Computed values

(110) Al1 Ir2 Mo1 surface in P4/mmm, no. 123, 8.0 Å film
functional: r2SCAN+SOC
density of states within about 0.2 eV of the Fermi level: 0.655 states/eV per atom

O9 Pb3 Ti2 Zr1 in Pmm2, no. 25, vacant Pb site, site 2g at 0 0.33 0.0, in the growth that favours it most
functional: r2SCAN with HSE06 band edges
remark: further charges may be stable
formation energy with Fermi level in mid gap: 0.14 eV

Ge3 La1 Sc2 in Pnma, no. 62
functional: r2SCAN
density: 5.52 g/cm³
energy above competing phases: 195 meV/atom
cohesive energy: 4.67 eV/atom
states at Fermi level: 0.72 per eV per atom

Ag1 H6 Ir1 Li2 in P-3m1, no. 164, +0.5% biaxial strain in the (0001) plane
functional: HSEsol
theoretical smallest direct gap: 3.689 eV

Ge1 In2 Li2 Se6 in Cc, no. 9
functional: r2SCAN+rVV10
field gradient Vzz (Ge): 0.69 ×10²¹ V/m²
field gradient's asymmetry (Ge): 0.72
quadrupole coupling size (Ge): 3.25 MHz
highest NQR line (Ge): 0.517 MHz

Al5 As1 In1 Sb5 in P3m1, no. 156, +3% biaxial strain in the (11-20) plane
functional: PBEsol
lowest optical phonon at the zone centre (negative if imaginary): 30.18 cm⁻¹

CrVO4-type indium(III) phosphate, In-site Zn, in the growth that favours it most
functional: r2SCAN with HSE06 band edges
remark: further charges may be stable
formation energy with Fermi level in mid gap: 0.64 eV

C3 Cs1 Mn1 N3 in Fm-3m, no. 225, at 600 K
functional: r2SCAN
isochoric heat capacity: 2.20 MJ/(m³ K)

ruthenium oxide in P4₂/mnm, no. 136, -3% biaxial strain in the (001) plane
functional: PBEsol
volume: 9.9 Å³/atom
experimental value: unstrained RuO2 (P42/mnm): volume = 10.46 Å³/atom (diffraction)

Ba2 In1 Mo1 O6 in I4/mmm, no. 139
functional: r2SCAN+U
elastic constant (C11): 270 GPa
elastic constant (C12): 99.4 GPa
elastic constant (C13): 93.4 GPa
elastic constant (C33): 279 GPa
elastic constant (C44): 72.9 GPa
elastic constant (C66): 87.5 GPa

F2 Mn1 Sr2 Te2 in P-4m2, no. 115
functional: r2SCAN
electron mass (in the ab plane): 1.1 m_e
electron mass (along c): 6.5 m_e

orthorhombic Ta₃N₅(110) with a hexagonal WSe₂(0001) overlayer
functional: r2SCAN+rVV10 with HSE06 band edges
valence offset (film less substrate): 0.616 eV
conduction offset (film less substrate): -0.204 eV

Pd2 Te4 Zr1 in Cmcm, no. 63
functional: r2SCAN
interband ε2 (0.5 eV): 41
interband ε2 (0.75 eV): 51
interband ε2 (1 eV): 53
interband ε2 (1.25 eV): 45
interband ε2 (1.5 eV): 31
interband ε2 (2 eV): 20

Be1 Cd1 Se2 in Pna2₁, no. 33, native Se interstitial
functional: r2SCAN with HSE06 band edges
unpaired electrons (charge +2): 0.00
unpaired electrons (charge +1): 1
unpaired electrons (charge 0): 0.00
unpaired electrons (charge -2): 0.00

B2 Mg1 O6 Sr2 in C2/m, no. 12
functional: r2SCAN+U, scaled to measurement
energy of Mn²⁺'s emission from r2SCAN+U: 1.82 eV

hafnium zirconate in Pc, no. 7, C-La pair (C_O–La_Zr), an ordered alloy
functional: PBE0
binding energy (positive if they attract) (C_O(+2) + La_Zr(-1) → C_O–La_Zr(+1)): 0.94 eV
binding energy (positive if they attract) (C_O(+1) + La_Zr(-1) → C_O–La_Zr(0)): 0.82 eV
binding energy (positive if they attract) (C_O(0) + La_Zr(-1) → C_O–La_Zr(-1)): 0.60 eV
binding energy (positive if they attract) (C_O(-2) + La_Zr(-1) → C_O–La_Zr(-3)): -0.87 eV